[GW (G0W0 from r²SCAN)] monoclinic ZrO2 (P21/c), +1.5% shear strain between [010] and [100]: calculated direct band gap = 5.359 eV [experimental value: unstrained ZrO2 (monoclinic, P21/c): smallest direct gap 5.3 eV (electron energy loss spectroscopy)]
[evGW@r²SCAN] InOBr (Pmmn), on the lattice of TlOBr: calculated direct band gap = 4.386 eV
[DD-RSH-CAM] WY6O12 (R-3), under 4 GPa: calculated direct band gap = 5.534 eV, median optical transition energy = 11.61 eV
[v2-sregTM] Sr2Sc2O5 (P4/mmm), on the lattice of Sr2Lu2O5: calculated direct band gap = 1.885 eV
[GW (G0W0 from HSE06)] BiZnCsF6 (P312), -1.5% equibiaxial strain in (10-10), other strain components zero: calculated direct band gap = 8.168 eV
[hybrid DFT (HSE06)] CdSb2 (I4122): calculated direct band gap = 0.675 eV
[DFT (r2SCAN)] Zn4BeS4Te (R3m), -3.6% [11-20] uniaxial strain, lateral dimensions fixed: calculated direct band gap = 0.548 eV
[hybrid DFT (HSE06)] InAl5As5Sb (Cm): calculated direct band gap = 1.722 eV
[hybrid DFT (HSE06)] Hg3Cd3Sn2Se2Te6 (P1): calculated direct band gap = 1.148 eV
[DFT (r2SCAN)] Ba3BeN2Se (P4/mmm): calculated direct band gap = 0.411 eV
[GW (G0W0 from HSE06)] LaSF (P4/nmm): calculated direct band gap = 3.025 eV, median optical transition energy = 8.215 eV [experimental value: optical gap 3.0 eV (tetragonal, PbFCl type, diffuse reflectance)]
[CAM-B3LYP] Cd2Sn2PSb3 (C2): calculated direct band gap = 2.296 eV
[DFT (PBEsol)] Ca4SSe3 (Cmmm): calculated direct band gap = 1.897 eV
[DFT (r2SCAN)] LiCs2SbCl6 (Fm-3m): calculated direct band gap = 3.647 eV
[r²SCANh] ZrAg2K2Se4 (C2/m): calculated direct band gap = 0.875 eV
[RS-DDH] Sr2OPo (P4/nmm), +3% shear deformation between [001] and [110]: calculated direct band gap = 2.946 eV